Within HSE, silicon diselenide (SiSe₂) (space group P2₁/c, No. 14) is found to have a calculated minimum direct band gap of 3.34 eV. Within HSE, TlPbF3 (space group R3c) is found to have a calculated minimum direct band gap of 5.02 eV, a density of 7.41 g cm⁻³ and an energy relative to competing phases of 16 meV per atom. NaMnF₄ (space group P2₁/c, No. 14) was studied in r²SCAN+U, where its calculated minimum direct band gap equals 2.22 eV. Zn₂H₄C(CO₃)₂ (space group Cm, No. 8) was studied in GGA-PBEsol, where its calculated minimum direct band gap equals 4.19 eV. 2H-copper scandium oxide (space group P6₃/mmc, No. 194) was studied in HSE, where its calculated minimum direct band gap equals 3.77 eV, its density equals 4.56 g cm⁻³ and its energy relative to competing phases equals -14 meV per atom. When CuScO2 (3-layer polytype, R-3m) is measured, the optical gap is 3.88 eV (powder, UV-vis absorption spectra). ordered CdTe₀.₅Se₀.₅ (space group R3m, No. 160) was studied in HSE, where its calculated minimum direct band gap equals 1.06 eV. Within r²SCANh, KUS2 (space group R-3m) is found to have a calculated minimum direct band gap of 0.71 eV and a density of 5.05 g cm⁻³. BaSrZrO₄ (space group Aem2, No. 39) was studied in r²SCAN, where its calculated minimum direct band gap equals 3.88 eV. BiIn₂Se₃I (space group R3m, No. 160) was studied in HSE, where its calculated minimum direct band gap equals 1.39 eV. InAlP2S8 (space group P222) was studied in HSE, where its calculated minimum direct band gap equals 3.56 eV. Within HSE, RbHg₅Cl₁₁ (space group C2/m, No. 12) is found to have a calculated minimum direct band gap of 4.22 eV. MgCoFeO₄ (space group Imma, No. 74) was studied in r²SCAN+U, where its calculated minimum direct band gap equals 0.62 eV. Ca₂PdN₂ (space group Cmc2₁, No. 36) was studied in HSEsol, where its calculated minimum direct band gap equals 2.51 eV, its density equals 5.17 g cm⁻³ and its energy relative to competing phases equals 95 meV per atom. Within HSE, Ac2SiO4Se (space group Pbcm) is found to have a calculated minimum direct band gap of 3.75 eV, a calculated E_g (with SOC) of 3.71 eV, a density of 7.40 g cm⁻³ and an energy relative to competing phases of -31 meV per atom. Within r²SCANh, KBa₂InO₄ (space group I4̄2m, No. 121) is found to have a calculated minimum direct band gap of 4.07 eV and a density of 5.69 g cm⁻³. Within HSE, CuGaBr4 (space group P-42c) is found to have a calculated minimum direct band gap of 3.40 eV, a density of 3.97 g cm⁻³ and an energy relative to competing phases of -33 meV per atom.